{"compound": "LaBSe3", "space_group": "Pna2_1", "method": "DFT (PBE)", "volume [Å³ per atom]": 24.5}
{"compound": "alpha-AgF2", "space_group": "Pbca", "method": "r2SCANh", "theoretical least direct gap [eV]": 2.12, "density [g/cm³]": 5.83, "experimental value": "band gap 2.2 eV (alpha-AgF2, ceramic, spectroscopic ellipsometry), density 5.942 g/cm³ (orthorhombic)"}
{"compound": "B2 RuGa", "space_group": "Pm-3m", "method": "DFT (PBEsol)", "density of states within about 0.2 eV of the Fermi level [states/eV per atom]": 0.868, "mean Fermi velocity [10⁵ m/s]": 4.934, "shear modulus (Hill average) [GPa]": 103.3, "Young's modulus (Hill average) [GPa]": 269.0, "elastic constant C11 [GPa]": 331.1, "elastic constant C12 [GPa]": 174.9}
{"compound": "CsCl-type ScAg", "method": "DFT (r2SCAN)", "density of states within about 0.2 eV of the Fermi level [states/eV per atom]": 0.706, "mean Fermi velocity [10⁵ m/s]": 5.299}
{"compound": "Sc2TiPt5", "space_group": "P4/mmm", "method": "DFT (PBE)", "largest atomic moment [μB]": 0.61, "magnetisation [T]": 0.00, "size of the spin polarisation at Fermi level [%]": 0.0, "lead of parallel spins over the best other order [meV per magnetic atom]": -20}
{"compound": "La3H7", "space_group": "P-3m1", "method": "r2SCAN+rVV10, from the Fermi surface", "mean plasma frequency [eV]": 2.64}
{"compound": "TaPdGa", "space_group": "F-43m", "method": "hybrid DFT (HSE06)", "theoretical band gap [eV]": 0.83}
{"compound": "CsAg2Sb", "space_group": "I4_1/amd", "method": "DFT (r2SCAN)", "density [g/cm³]": 5.00, "cohesive energy [eV/atom]": 2.43}
{"compound": "caesium tetrachlorozincate", "space_group": "Pnma", "method": "DFT (r2SCAN)", "density [g/cm³]": 3.34, "energy above competing phases [meV/atom]": -24, "cohesive energy [eV/atom]": 3.13, "experimental value": "density 3.329 g/cm³ (pycnometry)"}
{"compound": "phosphorus(V) sulfide", "space_group": "P-1", "method": "r2SCAN+D4", "magnetic moment [μB per atom]": 0.00}
{"compound": "sodium acid fluoride", "space_group": "I-42d", "method": "DFT (PBE)", "theoretical band gap [eV]": 6.40}
{"compound": "HfTaC2", "space_group": "P4/nmm", "method": "PET-OMAD-S (machine-learned potential)", "lowest optical phonon at the zone centre (negative if imaginary) [cm⁻¹]": 102.0}
{"compound": "Hg3RhSe2F5", "space_group": "Cm", "method": "r2SCAN+D4", "magnetic moment [μB per atom]": 0.00}
{"compound": "NaCrF3 perovskite", "space_group": "P-1", "method": "r2SCAN+U", "density [g/cm³]": 3.45, "energy above competing phases [meV/atom]": 60}
{"compound": "TaRhGe", "space_group": "Pnma", "method": "DFT (PBE)", "magnetic moment [μB per atom]": 0.00}
{"compound": "LiGdCl4", "space_group": "I4_1/a", "method": "hybrid DFT (HSE06)", "theoretical least direct gap [eV]": 5.82}
{"compound": "Tl3BSe3", "space_group": "P21/m", "method": "DFT (PBE)", "density [g/cm³]": 6.60, "energy above competing phases [meV/atom]": -5, "cohesive energy [eV/atom]": 3.20}
{"compound": "Mn2CuAu3Al2", "space_group": "Pn-3m", "method": "DFT (PBE)", "density [g/cm³]": 10.86, "energy above competing phases [meV/atom]": 52, "cohesive energy [eV/atom]": 3.60, "states at Fermi level [per eV per atom]": 0.39}
{"compound": "Rb2Ca2SbAs", "space_group": "P4mm", "method": "r2SCAN+rVV10", "magnetic moment [μB per atom]": 0.00}
{"compound": "NaHgF3", "space_group": "R3c", "method": "DFT (r2SCAN)", "volume [Å³ per atom]": 14.7}
{"compound": "ZnInGaSe4", "space_group": "I-4", "method": "DFT-LDA", "transverse speed of sound in a polycrystal [km/s]": 2.073, "elastic Debye temperature [K]": 238.5}
{"compound": "InAlSb2", "space_group": "P3m1", "system": "(11-20) face, 8.9 Å film", "method": "HSE06@PBE", "surface ionization energy [eV]": 5.16}
{"compound": "Ca2MnTaO6", "space_group": "P21/c", "method": "DFT (PBE)", "density [g/cm³]": 5.76, "energy above competing phases [meV/atom]": 16, "cohesive energy [eV/atom]": 6.16, "states at Fermi level [per eV per atom]": 0.14, "experimental value": "CaMn0.5Ta0.5O3 (alloy, orthorhombic perovskite, Pnma): density 5.811 g/cm³ (X-ray density)"}
{"compound": "Ba2TiSnO6", "space_group": "Amm2", "method": "hybrid DFT (HSE06)", "theoretical band gap [eV]": 3.89}